wurtzite AlN (P63mc), Ir_Al defect, substitution level 1/24 | r2SCAN-L | net spin magnetic moment per cell 2 μB
BiNbO4 (Cmc21), -0.75% biaxial strain in the (001) plane | HSE06 hybrid DFT | mean atomic volume 14 Å^3/atom [expt.: unstrained BiNbO4 (P-1): volume = 13.55 Å³/atom (diffraction)]
Li2Cu2Pd (R-3m) | WC | average DOS within approximately ±0.2 eV of the Fermi level 0.263 states/eV per atom
Rb3AlO3 (C2/m) | r2SCAN meta-GGA | mean atomic volume 19 Å^3/atom
NiAs-type SnIr (P63/mmc), under 1.5 GPa | r2SCAN meta-GGA | mean atomic volume 19 Å^3/atom [expt.: SnIr (P63/mmc) at ambient pressure: volume = 19.05 Å³/atom (diffraction)]
GaNiNb4 (P4/mcc) | r2SCAN meta-GGA | ε′(633 nm) -2.5 | ε″(633 nm) 30
La2Pd4GeSi3 (P-4m2) | r2SCAN meta-GGA | electric field gradient (EFG) Vzz at lanthanum nuclei 4.10 ×10²¹ V/m² | electric field gradient asymmetry η at the lanthanum nucleus 0.20 | La NQCC (absolute value) 20.4 MHz | highest zero-field quadrupole resonance frequency of the La nuclei 4.36 MHz | electric field gradient (EFG) Vzz at germanium nuclei -10.9 ×10²¹ V/m² | electric field gradient asymmetry η at the germanium nucleus 0.00
film of Fm-3m CsF (110) on Pbam Bi2Al4O9 (100) | r2SCAN+rVV10 | separation work 0.593 J/m^2 | shortest interatomic distance across the interface 2.54 Å | potential step due to the interface dipole -0.658 eV
MnFe3Te4 (Cm) | r2SCAN meta-GGA | Neel temperature 510 K | T_MFA 1070 K | TCW -1030 K | width of the magnon spectrum 216 meV | fastest spin-wave speed 34 km/s
Rb2SbO6H5 (P-1) | r2SCAN meta-GGA | nearest-neighbour bond length d(O–H) 0.97 Å | nearest-neighbour bond length d(Sb–O) 1.90 Å | nearest-neighbour bond length d(Rb–O) 2.77 Å
MnBaPF (P4/nmm), P_i^× defect, simulation box of 32 atoms | HSE06 hybrid DFT (remark: doubtful) | net spin magnetic moment per cell 28.04 μB
P63/mmc Tc(10-10) on Cmc21 SrBi2Ta2O9(110) | r2SCAN+rVV10 (remark: this method failed a lab check: work of separation) | separation work 1.98 J/m^2